Calculated properties

BaTi5O11 (barium pentatitanate) (P21/c) was studied in r2SCAN meta-GGA (remark: without LO-TO splitting), where its highest phonon wavenumber at q = 0 (without LO–TO splitting) equals 840 cm⁻¹.
Pb3S5SeSn3 (Cm) (biaxial ε_∥ = +1.5%, (100) plane) was studied in HSE06 hybrid DFT, where its unit-cell parameter a equals 6.990 angstrom, its b-axis lattice constant equals 12.42 angstrom, its unit-cell edge length c equals 8.105 angstrom, its ρ equals 6.008 g/cm^3, its mean nearest-neighbor separation equals 2.744 angstrom and its shortest Pb–neighbor distance in the first coordination shell equals 2.763 angstrom.
Within r2SCAN meta-GGA, CoCuGe4La2 (Amm2) is found to have a B_0 of 91 GPa.
Within HSE06 hybrid DFT, CuZn5 (R32) is found to have a lowest zone-center optical phonon frequency (negative if imaginary) of 93.50 cm⁻¹.
Within r2SCAN+U, bilayer Ruddlesden–Popper La-327 (Cmcm) is found to have an O 2p orbital occupancy per atom of 4.9 and an occupied O 2p band centre relative to E_F of -3.15 eV.
Experiment gives LiInSe2 (Pna21) a thermal conductivity of 4.9 W/(m K) (295 K). chalcopyrite LISe (for T = 300 K) was studied in r2SCAN+rVV10, where its κ_ph equals 6.7 W/m·K, its isotope-pure lattice thermal conductivity (LTC) equals 6.9 W/m·K, its lattice thermal conductivity including grain-boundary scattering (100 nm grains) equals 3.3 W/m·K, its thermal diffusivity α (lattice only) equals 4.6 mm²/s, its volumetric heat capacity at constant volume equals 1.48 MJ/(m³ K) and its heat-capacity-weighted anharmonic linewidth-to-frequency ratio in percent equals 1.1.
Within r2SCAN meta-GGA, CoCuGaNb (F-43m) is found to have a mean Bader effective charge Q_B of Nb of 1.06 e, a mean Bader effective charge Q_B of Co of -0.67 e, a mean Bader effective charge Q_B of Cu of -0.36 e and a mean Bader effective charge Q_B of Ga of -0.03 e.
Ba4Pd4Si3 (C2/c) was studied in r2SCAN meta-GGA, where its Ba 5p orbital occupancy per atom equals 6.0, its occupied Ba 5p band centre relative to E_F equals -14.05 eV, its Pd 4d orbital occupancy per atom equals 9.4, its occupied Pd 4d band centre relative to E_F equals -3.45 eV, its Si 3p orbital occupancy per atom equals 3.4 and its occupied Si 3p band centre relative to E_F equals -2.47 eV.